Computed values

## RuC2 (ruthenium carbide) (Pmmn)
PBEsol results
Poisson's ratio (Voigt–Reuss–Hill average): 0.294
v_L (polycrystal): 6.302 km s⁻¹
v_t (polycrystal): 3.406 km s⁻¹
Θ_D (elastic): 539.2 K

## KF (Fm-3m)
PBE results
Poisson's ratio (Voigt–Reuss–Hill average): 0.262
v_L (polycrystal): 4.628 km s⁻¹
v_t (polycrystal): 2.630 km s⁻¹
Θ_D (elastic): 321.1 K
measured: Poisson's ratio 0.275 (isotropic average of measured elastic constants), longitudinal speed of sound 4.63 km/s (rock salt, 300 K, Hill average of single-crystal constants, ultrasonic pulse), transverse speed of sound 2.548 km/s (NaCl structure, polycrystal, derived from elastic constants and density, VRH average), Debye temperature 328 K (NaCl structure, 298 K, from elastic constants)

## C (Fd-3m)
PBE results
Poisson's ratio (Voigt–Reuss–Hill average): 0.074
hardness (Vickers, empirical estimate): 77.94 GPa
v_L (polycrystal): 17.92 km s⁻¹
v_t (polycrystal): 12.15 km s⁻¹
Θ_D (elastic): 2208 K
measured: Poisson's ratio 0.069 (isotropic average of measured elastic constants), Vickers hardness 7000 kgf/mm² (diamond), longitudinal speed of sound 18.1 km/s (diamond, 298 K), transverse speed of sound 12.31 km/s (cubic, 298 K, quasi-isotropic), Debye temperature 2230 K (diamond)

## antifluorite Li2O
PBEsol results
Poisson's ratio (Voigt–Reuss–Hill average): 0.166
v_L (polycrystal): 9.379 km s⁻¹
v_t (polycrystal): 5.936 km s⁻¹
Θ_D (elastic): 970.7 K

## BN (F-43m)
PBE results
Poisson's ratio (Voigt–Reuss–Hill average): 0.117
hardness (Vickers, empirical estimate): 57.62 GPa
v_L (polycrystal): 15.94 km s⁻¹
v_t (polycrystal): 10.50 km s⁻¹
Θ_D (elastic): 1888 K
measured: Poisson's ratio 0.15 (cubic), Vickers hardness 63 GPa, longitudinal speed of sound 16420 m/s (zinc blende, average calculated from measured elastic moduli), transverse speed of sound 10780 m/s, or 10.78 km/s (zincblende, orientational average, from measured elastic moduli), Debye temperature 1860 K (calorimetric, T→0 limit from published cryogenic heat capacities)

## InSb (indium antimonide), under 8 GPa
PBEsol results
Poisson's ratio (Voigt–Reuss–Hill average): 0.384
v_L (polycrystal): 4.019 km s⁻¹
v_t (polycrystal): 1.742 km s⁻¹
Θ_D (elastic): 188.0 K
measured: InSb (F-43m) at ambient pressure: Poisson's ratio 0.298 (isotropic average of measured elastic constants), longitudinal speed of sound 3.66 km/s (298 K), transverse speed of sound 1.91 km/s (293 K), Debye temperature 208 K (from elastic constants)

## rock-salt SrS (Fm-3m), +1% uniaxial strain along [001]
PBEsol results
Poisson's ratio (Voigt–Reuss–Hill average): 0.229
v_L (polycrystal): 5.114 km s⁻¹
v_t (polycrystal): 3.032 km s⁻¹
Θ_D (elastic): 334.2 K

## CaSiF6 (Fm-3m)
PBEsol results
Poisson's ratio (Voigt–Reuss–Hill average): 0.319
v_L (polycrystal): 6.567 km s⁻¹
v_t (polycrystal): 3.389 km s⁻¹
Θ_D (elastic): 455.4 K